HSE06 predicts that IrSi (space group P21/c) (-2.4% biaxial strain in the (001) plane) has a cell volume per atom of 13 Å3/atom. Experiment gives unstrained IrSi (Pnma) a volume of 13.99 Å³/atom (diffraction). EAM (force field) gives Au₂Ag₃ (space group Immm) a cell volume per atom of 17 Å3/atom. r2SCAN predicts that PtCuSi (space group F-43m) has a cell volume per atom of 15 Å3/atom. r2SCAN+rVV10 gives C15H9NO3 (space group P21) a cell volume per atom of 10 Å3/atom. r2SCAN+rVV10 predicts that Bi2S5 (space group P21) has a cell volume per atom of 24 Å3/atom. rVV10 predicts that F (space group Cmce) (at 2 GPa) has a cell volume per atom of 12 Å3/atom. PBEsol predicts that HfAl₂F₈ (space group C2/m) (-2% equibiaxial strain in (010)) has a cell volume per atom of 13 Å3/atom. LDA gives ReIr₅ (space group Cmmm) (+3% equibiaxial strain in (001)) a cell volume per atom of 14 Å3/atom. r2SCAN predicts that Y3ZrFe8 (space group R3m) has a cell volume per atom of 16 Å3/atom. PBE+D3 gives ZnB₁₂O₁₄(OH)₁₀ (space group P2₁/c) a cell volume per atom of 9 Å3/atom. When it is measured, the volume is 8.94 Å³/atom (296 K, diffraction). r2SCAN gives Sc₂ZrN₃ (space group P-3m1) a cell volume per atom of 12 Å3/atom. HSE06 gives Ca2Ti2SnO8 (space group C2/m) a cell volume per atom of 13 Å3/atom.